Computed values

Holes in Hf3ZrO8 (space group P-1) was studied in HSE06 + spin-orbit coupling, where its highest power factor over relaxation time (300 K) equals 15 ×10¹⁰ W/(m K² s), its highest power factor over relaxation time (600 K) equals 30 ×10¹⁰ W/(m K² s) and its highest power factor over relaxation time (900 K) equals 41 ×10¹⁰ W/(m K² s).
Within r²SCAN, Nd3BiO6 (neodymium bismuth oxide) (space group Ia-3) is found to have a volume of 17.2 Å³ per atom.
Co3OF5 (space group P-1) was studied in r2SCAN+U, where its elastic constant (C24) equals -17.1 GPa, its elastic constant (C25) equals -2.8 GPa, its elastic constant (C26) equals -11.4 GPa, its elastic constant (C34) equals -13.0 GPa, its elastic constant (C35) equals -11.6 GPa and its elastic constant (C36) equals -5.0 GPa.
NiP2O6 (space group C2/c) was studied in r2SCAN+U, where its elastic constant (C11) equals 105 GPa, its elastic constant (C12) equals 41.3 GPa, its elastic constant (C13) equals 46.7 GPa, its elastic constant (C22) equals 158 GPa, its elastic constant (C23) equals 71.8 GPa and its elastic constant (C33) equals 127 GPa.
Within r²SCAN, CsRbTeF6 (space group P3) is found to have an electron mass (along c) of 1.5 m_e.
Within HSE06, an Au_Bi center in R-phase BiFeO3 (1 out of 8) is found to have a calculated widest gap near the Fermi level of 2.338 eV, a calculated gap between filled and empty levels of 2.338 eV, a net spin moment of the cell of 0.000 μB and a largest spin moment on one atom of 4.135 μB.
Within r2SCAN+U, Fe2PaO4 (iron protactinium oxide) (space group C2/m) is found to have a site moments (Fe) of 3.14 μB and a site moments (Pa) of -0.03 μB.
Within GGA-PBEsol, a V_Se^{×} center (next to 4 Ca) in BaCa2ZnSe4 (barium calcium zinc selenide) (space group Cmcm) (periodic cell with 32 atoms) (remark: doubtful: the moment doesn't fit the electron count, so bands are partly filled on this k-mesh) is found to have a calculated widest gap near the Fermi level of 1.212 eV and a calculated gap between filled and empty levels of 0.000 eV.
Within r²SCAN, YSc2AuN (space group P4/mmm) is found to have a colour CIELAB (L*) of 71, a colour CIELAB (a*) of -3, a colour CIELAB (b*) of 2 and a colour CIELAB (C*) of 4.
Within r²SCAN, the Li-Hg-Al compound Li8HgAl2 (space group R-3m) is found to have a permittivity at 633 nm (ε1) of -11 and a permittivity at 633 nm (ε2) of 3.6.
C10H8BI2N2 (space group P-1) was studied in rVV10, where its lowest optical phonon at the zone centre (negative if imaginary) equals 29.07 cm⁻¹.
Sn2S2SeTe (space group P3m1) (-0.5% [1-100] uniaxial strain) was studied in rVV10, where its lowest optical phonon at the zone centre (negative if imaginary) equals 24.29 cm⁻¹.
As measured, CsPbBr3 (Pnma) has a bulk modulus of 17.5 GPa (orthorhombic perovskite, 300 K, high-pressure synchrotron powder XRD). Within r2SCAN+D4, orthorhombic CsPbBr3 is found to have a bulk modulus of 19 GPa.
Within HSEsol, a Co_Pd center in W-Pd compound WPd12 (space group Im-3) (1 out of 24) is found to have a density of states within about 0.4 eV of the Fermi level of 0.565 states/eV per atom, a spin polarisation near the Fermi level of -4.81 %, a net spin moment of the cell of 3.217 μB and a largest spin moment on one atom of 2.616 μB.
hexagonal Ru(10-11) on cubic BAs(110) was studied in r2SCAN+rVV10, where its shortest distance across equals 2.09 Å and its interface dipole equals 0.10 eV.
BaY6Si3B6O24F2 (space group P3m1) was studied in r²SCAN, where its bulk modulus equals 149 GPa.